At the r2SCAN meta-GGA level, Au<sub>2</sub>CaSc in P4/mmm shows a distance to the convex hull of 62 meV per atom, an atomisation energy per atom of 4.03 eV per atom, a density of states at the Fermi level of 0.63 per eV per atom, a γ<sub>bare</sub> of 5.96 mJ/(mol K²), a density ρ of 9.47 g/cm^3 and a formation energy with SOC of -0.816 eV per atom.
At the r2SCAN meta-GGA level, AlMg<sub>3</sub>Zn in C2/m shows a distance to the convex hull of 78 meV per atom, an atomisation energy per atom of 2.02 eV per atom, a density of states at the Fermi level of 0.31 per eV per atom, a γ<sub>bare</sub> of 3.65 mJ/(mol K²) and a density ρ of 2.76 g/cm^3.
According to r²SCAN+rVV10, ordered GeTe<sub>0.75</sub>Se<sub>0.25</sub> in R3m has a C<sub>V</sub> at 50 K of 25.0 J/(mol K), a C<sub>V</sub> at 100 K of 40.4 J/(mol K), a C<sub>V</sub> at 200 K of 47.2 J/(mol K), a C<sub>V</sub> at 298 K of 48.6 J/(mol K), a C<sub>V</sub> at 600 K of 49.6 J/(mol K) and a C<sub>V</sub> at 1000 K of 49.8 J/(mol K).
According to PBEsol+DMFT, Mo<sub>2</sub>P<sub>3</sub> in P-6m2 has a Sommerfeld coefficient γ of 2.830 mJ/(mol K²).
At the PBEsol+DMFT level, V2Ir3Zn in P4/mmm shows a Sommerfeld coefficient γ of 16.500 mJ/(mol K²).
According to PBEsol+DMFT, B20-type GeMn has a Sommerfeld coefficient γ of 32.72 mJ/(mol K²). In experiments on it, the Sommerfeld coefficient is 16 mJ/(mol K²).
According to r2SCAN meta-GGA, Cu<sub>6</sub>Mg<sub>2</sub>Sb<sub>5</sub> in I4/mmm has a distance to the convex hull of 250 meV per atom, an atomisation energy per atom of 2.94 eV per atom, a density of states at the Fermi level of 0.42 per eV per atom, a γ<sub>bare</sub> of 12.7 mJ/(mol K²), a density ρ of 6.19 g/cm^3 and a formation energy with SOC of 0.096 eV per atom.
According to PBEsol+DMFT, Ir<sub>2</sub>NiSe<sub>4</sub> in C2/m (-2.4% strain along the [001] axis, no transverse cell relaxation) has a Sommerfeld coefficient γ of 16.009 mJ/(mol K²).
At the r2SCAN meta-GGA level, BaHo<sub>2</sub>O<sub>5</sub>Pd in P4/mbm shows a C<sub>V</sub> at 50 K of 43.2 J/(mol K), a C<sub>V</sub> at 100 K of 100.8 J/(mol K), a C<sub>V</sub> at 200 K of 160.2 J/(mol K), a C<sub>V</sub> at 298 K of 187.2 J/(mol K), a C<sub>V</sub> at 600 K of 213.3 J/(mol K) and a C<sub>V</sub> at 1000 K of 220.5 J/(mol K).
At the r²SCAN+rVV10 level, MgP<sub>2</sub>Sr<sub>2</sub> in Cmc2<sub>1</sub> shows a vibrational contribution to the entropy at 50 K of 15.0 J/(mol K), a vibrational contribution to the entropy at 100 K of 50.5 J/(mol K), a vibrational contribution to the entropy at 200 K of 113.5 J/(mol K), a vibrational contribution to the entropy at 298 K of 158.0 J/(mol K), a vibrational contribution to the entropy at 600 K of 241.5 J/(mol K) and a vibrational contribution to the entropy at 1000 K of 304.5 J/(mol K).
At the r2SCAN meta-GGA level, Cu<sub>3</sub>GeZn in R-3m shows a distance to the convex hull of 76 meV per atom, an atomisation energy per atom of 3.39 eV per atom, a density of states at the Fermi level of 0.24 per eV per atom, a γ<sub>bare</sub> of 2.85 mJ/(mol K²) and a density ρ of 7.86 g/cm^3.
According to r2SCAN meta-GGA, Eu<sub>4</sub>O<sub>19</sub>Os<sub>6</sub> in I23 has a distance to the convex hull of 0.0 meV per atom, an atomisation energy per atom of 5.74 eV per atom, a density of states at the Fermi level of 0.69 per eV per atom, a γ<sub>bare</sub> of 47.6 mJ/(mol K²), a density ρ of 9.20 g/cm^3 and a formation energy with SOC of -1.905 eV per atom.